Calculations on the MgTi2Nb(110) surface (space group P4/mmm, No. 123) (4.7 Å film) with r²SCAN yield a density of states within about 0.2 eV of the Fermi level of 1.370 states/eV per atom.
Calculations on TaAu (space group Cmme) (at 20 GPa) with HSE06 yield a density of states within about 0.2 eV of the Fermi level of 0.523 states/eV per atom and a mean Fermi velocity of 5.898 10⁵ m/s.
With HSE06, we obtain for TiRu3C2N2 (space group I4/mmm) a density of states within about 0.2 eV of the Fermi level of 0.594 states/eV per atom.
With vdW-DF2, we obtain for ScIrGa2 (space group Cmcm, No. 63) (+1.5% uniaxial strain along [010]) a density of states within about 0.2 eV of the Fermi level of 0.702 states/eV per atom, an energy relative to the unstrained cell of 1.102 meV/atom and a uniaxial stress, positive in tension of 1.124 GPa.
With AM05, we obtain for Co2PdPt5 (space group I4/mmm, No. 139) (+2.4% uniaxial strain along [001], other dimensions held) a density of states within about 0.2 eV of the Fermi level of 1.529 states/eV per atom, a spin polarisation near the Fermi level of -50.89 % and a largest spin moment on one atom of 2.002 μB.
With GGA-PBEsol, we obtain for Cu4ZnAl (space group C2/m) (+0.75% biaxial strain in the (100) plane) a density of states within about 0.2 eV of the Fermi level of 0.273 states/eV per atom, an energy relative to the unstrained cell of 0.922 meV/atom and a mean in-plane stress, positive in tension of 1.660 GPa.
With r²SCAN, we obtain for YZrZn2 (space group Fm-3m, No. 225) a density of states within about 0.2 eV of the Fermi level of 0.937 states/eV per atom, a mean Fermi velocity of 2.589 10⁵ m/s, a Drude plasma energy (mean over directions) of 3.208 eV and a resistivity times mean free path, ρλ (mean over directions) of 15.26 10⁻¹⁶ Ω m².
Experimentally, SnFe3 (P63/mmc) has an ordered moment of 2.27 μB (single crystal, for Fe, 2 K, SQUID saturation magnetisation per Fe). With HSE06, we obtain for SnFe3 (space group Pm-3m) a density of states within about 0.2 eV of the Fermi level of 0.273 states/eV per atom, a spin polarisation near the Fermi level of -19.13 % and a largest spin moment on one atom of 3.008 μB.
Calculations on TaW2MoAs4 (space group Amm2, No. 38) (on the lattice of TaW2MoP4) with GGA-PBEsol yield a density of states within about 0.2 eV of the Fermi level of 0.371 states/eV per atom.
With vdW-DF3-opt2, we obtain for HfMo2Si2C5 (space group P3m1) a density of states within about 0.2 eV of the Fermi level of 0.368 states/eV per atom.
Calculations on PbRhCl6 (space group R-3m, No. 166) (on the lattice of BaRhCl6) with AM05 yield a density of states within about 0.2 eV of the Fermi level of 0.858 states/eV per atom, a spin polarisation near the Fermi level of -28.49 % and a largest spin moment on one atom of 0.385 μB.
Calculations on V7Co (space group I4/mmm, No. 139) with HSE06 yield a density of states within about 0.2 eV of the Fermi level of 0.606 states/eV per atom.
With GGA-PBEsol, we obtain for Nb2Hf2GeSi (space group P4mm, No. 99) a density of states within about 0.2 eV of the Fermi level of 0.672 states/eV per atom, a shear modulus (Hill average) of 50.42 GPa, a Young's modulus (Hill average) of 136.6 GPa, an elastic constant C11 of 194.5 GPa, an elastic constant C12 of 171.7 GPa and an elastic constant C13 of 89.94 GPa.
With r²SCAN, we obtain for Eu2MgZnAl6 (space group C222, No. 21) a density of states within about 0.2 eV of the Fermi level of 0.563 states/eV per atom, a spin polarisation near the Fermi level of 55.41 % and a largest spin moment on one atom of 6.897 μB.
Calculations on MgCu5 (space group P-62m, No. 189) with TM yield a density of states within about 0.2 eV of the Fermi level of 0.300 states/eV per atom.
Calculations on SrCaPd2Si2 (space group P4mm, No. 99) with HSE06 yield a density of states within about 0.2 eV of the Fermi level of 0.543 states/eV per atom, a shear modulus (Hill average) of 32.12 GPa, a Young's modulus (Hill average) of 81.11 GPa, an elastic constant C11 of 116.0 GPa, an elastic constant C12 of 23.17 GPa and an elastic constant C13 of 40.49 GPa.
With r2SCAN+rVV10, we obtain for Pt3AgCu2Al2 (space group Pmmm, No. 47) a density of states within about 0.2 eV of the Fermi level of 0.224 states/eV per atom.
With r2SCAN-L, we obtain for scandium disilicide (ScSi2) (space group I4/mmm, No. 139) a density of states within about 0.2 eV of the Fermi level of 0.937 states/eV per atom, a mean Fermi velocity of 4.135 10⁵ m/s and an energy relative to the Cmcm structure of 272.4 meV/atom.
Calculations on SrCaNiZn (space group R3m) with HSE06 yield a density of states within about 0.2 eV of the Fermi level of 0.512 states/eV per atom.
Calculations on LaPt2Zn2 (space group P4/mmm, No. 123) with PBEsol+SOC yield a density of states within about 0.2 eV of the Fermi level of 0.478 states/eV per atom.
With GGA-PBEsol, we obtain for CaAu5 (space group F-43m) a density of states within about 0.2 eV of the Fermi level of 0.325 states/eV per atom, a Drude plasma energy (mean over directions) of 4.418 eV and a resistivity times mean free path, ρλ (mean over directions) of 19.59 10⁻¹⁶ Ω m².
With HSEsol, we obtain for Ca4CuZn (space group P4/mmm, No. 123) (on the lattice of Ca4AuZn) a density of states within about 0.2 eV of the Fermi level of 0.759 states/eV per atom.
Calculations on Ag (space group Fm-3m) (-0.75% biaxial strain in the (110) plane) with r2SCAN+D3(BJ) yield a density of states within about 0.2 eV of the Fermi level of 0.256 states/eV per atom and a mean Fermi velocity of 14.75 10⁵ m/s.
With HSE06, we obtain for TaRuCoAl (space group Pmmm, No. 47) a density of states within about 0.2 eV of the Fermi level of 0.303 states/eV per atom, a spin polarisation near the Fermi level of 84.00 % and a largest spin moment on one atom of 1.520 μB.
Calculations on the (10-10) surface of GdOs2 (space group P63/mmc) (9.1 Å film) with r²SCAN (remark: doubtful) yield a density of states within about 0.2 eV of the Fermi level of 0.948 states/eV per atom, a spin polarisation near the Fermi level of 26.02 % and a largest spin moment on one atom of 7.255 μB.
With GGA-PBEsol, we obtain for Ta5W4 (space group P-3m1, No. 164) (on the lattice of Cr5W4) a density of states within about 0.2 eV of the Fermi level of 0.444 states/eV per atom.
With BEEF-vdW, we obtain for Ba2AgCd4Al3 (space group P-4m2, No. 115) a density of states within about 0.2 eV of the Fermi level of 0.553 states/eV per atom.
With GGA-PBEsol, we obtain for TiMoRu2 (space group P4/mmm) (+1.6% biaxial strain in the (100) plane, other dimensions held) (remark: doubtful: the average over energy may be far from the value at the Fermi level itself, and can even change the other way) a density of states within about 0.2 eV of the Fermi level of 0.779 states/eV per atom.
With GGA-PBEsol, we obtain for IrPt4 (space group I4/m, No. 87) (-2% uniaxial strain along [110]) a density of states within about 0.2 eV of the Fermi level of 1.511 states/eV per atom, an energy relative to the unstrained cell of 5.264 meV/atom and a uniaxial stress, positive in tension of -5.711 GPa.
Calculations on PdNi6 (space group R-3m, No. 166) with GGA-PBEsol yield a density of states within about 0.2 eV of the Fermi level of 1.673 states/eV per atom, a spin polarisation near the Fermi level of -77.99 % and a largest spin moment on one atom of 0.678 μB.
Calculations on ScHfZr3 (space group Cm, No. 8) with vdW-DF2 yield a density of states within about 0.2 eV of the Fermi level of 1.599 states/eV per atom.
Calculations on YMn2Ga2C (space group P4/mmm, No. 123) (-2% uniaxial strain along [100]) with GGA-PBEsol yield a density of states within about 0.2 eV of the Fermi level of 0.548 states/eV per atom, a spin polarisation near the Fermi level of -17.25 %, a largest spin moment on one atom of 1.004 μB, an energy relative to the unstrained cell of 5.762 meV/atom and a uniaxial stress, positive in tension of -6.822 GPa.